## ScGeSbSe4 [R3m, #160], +0.8% biaxial strain parallel to (0001)
r2SCAN+rVV10 results
length of lattice vector a: 3.932 Å
cell parameter along the c axis: 39.65 Å
calculated density: 5.210 g/cc
mean nearest-neighbor separation: 2.695 Å
shortest Sb–neighbor distance in the first coordination shell: 2.747 Å
maximum distance from Sb to its first-shell neighbors: 3.073 Å

## InGaO3 II, +0.8% biaxial strain parallel to (11-20)
r2SCAN results
length of lattice vector a: 3.342 Å
cell parameter along the c axis: 12.17 Å
calculated density: 6.614 g/cc
mean nearest-neighbor separation: 1.996 Å
shortest In–neighbor distance in the first coordination shell: 2.193 Å
maximum distance from In to its first-shell neighbors: 2.209 Å
experimental value: unstrained InGaO3 (P63/mmc): a = 3.31, c = 12.039 Å (diffraction)

## Y4Po3Te [Pm-3m, #221]
r2SCAN results
length of lattice vector a: 6.294 Å
calculated density: 7.392 g/cc
mean nearest-neighbor separation: 3.147 Å

## Sc2Mn3Fe [P63/mmc]
PBEsol results
length of lattice vector a: 4.754 Å
cell parameter along the c axis: 8.132 Å

## aluminum oxyhydroxide [Pmn21, #31]
optB86b-vdW results
length of lattice vector a: 2.850 Å
b: 4.234 Å
cell parameter along the c axis: 4.738 Å
experimental value: a = 2.832, b = 4.224, c = 4.713 Å (diffraction, on the paper's own axes)

## AgCuCdGeSe4 [I-4], Ga substituting for Cd, 1 in 4
r2SCAN results
length of lattice vector a: 5.869 Å
cell parameter along the c axis: 11.40 Å
mean dopant–neighbour distance over the 4 closest atoms: 2.485 Å
relative variation of the volume per atom: -0.557 %

## monoclinic samarium phosphate
PBE+D3 results
length of lattice vector a: 6.366 Å
b: 6.914 Å
cell parameter along the c axis: 8.064 Å
unit cell parameter beta: 126.07 degrees
experimental value: b = 6.888 Å (diffraction, on the paper's own axes)

## LuIn [P4/mmm, #123]
r2SCAN results
length of lattice vector a: 3.370 Å
cell parameter along the c axis: 4.327 Å
calculated density: 9.790 g/cc
mean nearest-neighbor separation: 3.219 Å
average distance between Lu and its 12 nearest neighbours: 3.269 Å

## MgGa2Se2Te2 [C2, #5]
PBEsol results
length of lattice vector a: 8.280 Å
b: 11.11 Å
cell parameter along the c axis: 5.870 Å
calculated density: 4.852 g/cc
mean nearest-neighbor separation: 2.511 Å
β (conventional cell): 133.0 degrees

## BaMg2Au2 [I4/mmm, #139]
PBEsol results
length of lattice vector a: 4.430 Å
cell parameter along the c axis: 12.46 Å
calculated density: 7.877 g/cc
mean nearest-neighbor separation: 2.905 Å

## ScIn2N3 [Immm, #71], point defect Cd_In, site fraction 1/10
r2SCAN results
length of lattice vector a: 3.266 Å
b: 4.640 Å
cell parameter along the c axis: 9.722 Å
mean dopant–neighbour distance over the 6 closest atoms: 2.385 Å
relative variation of the volume per atom: 0.337 %

## Nb5Ga3 [I4/mcm, #140]
vdW-DF-cx results
length of lattice vector a: 10.262 Å
cell parameter along the c axis: 5.028 Å
experimental value: a = 10.301, c = 5.06 Å (diffraction structure refinement)

## SnZrGe2O7 [C2, #5]
HSE06 results
length of lattice vector a: 7.203 Å
b: 8.808 Å
cell parameter along the c axis: 4.862 Å
calculated density: 5.118 g/cc
mean nearest-neighbor separation: 1.820 Å
β (conventional cell): 100.7 degrees

## stannite copper zinc germanium selenide [I-42m, #121]
PBEsol results
length of lattice vector a: 5.562 Å
cell parameter along the c axis: 11.10 Å
calculated density: 5.620 g/cc
mean nearest-neighbor separation: 2.389 Å
experimental value: a = 5.606 Å (reported as stannite, Cu/Zn disorder likely, X-ray diffraction), density 5.48 g/cm³ (stannite, pycnometry)

## hexagonal Laves phase GdRu2
RPBE results
length of lattice vector a: 5.317 Å
cell parameter along the c axis: 9.053 Å
experimental value: a = 5.271, c = 8.904 Å (MgZn2 type)

## anatase-type ZrO2 [I41/amd], at 4 GPa
HSE06 results
length of lattice vector a: 3.981 Å
cell parameter along the c axis: 10.58 Å
calculated density: 4.881 g/cc
mean nearest-neighbor separation: 2.055 Å
shortest O–neighbor distance in the first coordination shell: 2.055 Å
maximum distance from O to its first-shell neighbors: 2.134 Å
experimental value: ZrO2 (monoclinic, P21/c) at ambient pressure: density 5.83 g/cm³ (theoretical density)

## La2Ta2O5Se2 [I4/mmm, #139]
r2SCAN results
length of lattice vector a: 4.083 Å
cell parameter along the c axis: 23.42 Å

## NbW3S6Se2 [P3m1, #156]
r2SCAN+D3(BJ) results
length of lattice vector a: 3.239 Å
cell parameter along the c axis: 25.01 Å

## graphite (C) [P63/mmc]
PBE+D3 results
length of lattice vector a: 2.465 Å
cell parameter along the c axis: 6.742 Å
experimental value: a = 2.46, c = 6.74 Å (graphite)

## CaYPd4Al2 [P-6m2, #187], point defect La_Y, site fraction 1/4
r2SCAN results
length of lattice vector a: 4.339 Å
cell parameter along the c axis: 9.491 Å
mean dopant–neighbour distance over the 8 closest atoms: 3.027 Å
relative variation of the volume per atom: 1.312 %

## Mg2ZnO3 [Immm, #71], uniaxially strained by -0.8% along [001]
r2SCAN results
length of lattice vector a: 2.991 Å
b: 4.233 Å
cell parameter along the c axis: 8.886 Å
calculated density: 4.781 g/cc
mean nearest-neighbor separation: 2.091 Å
shortest Mg–neighbor distance in the first coordination shell: 2.083 Å

## LaAgPt2Zn2 [Cccm, #66]
r2SCAN results
length of lattice vector a: 5.563 Å
b: 9.751 Å
cell parameter along the c axis: 8.172 Å
calculated density: 11.50 g/cc
mean nearest-neighbor separation: 2.700 Å
average distance between Ag and its 8 nearest neighbours: 2.703 Å

## double perovskite MgLa2GeO6
PBEsol results
length of lattice vector a: 5.512 Å
cell parameter along the c axis: 13.26 Å

## RuNiCu2Al4 [Amm2, #38]
r2SCAN results
length of lattice vector a: 3.018 Å
b: 5.751 Å
cell parameter along the c axis: 11.69 Å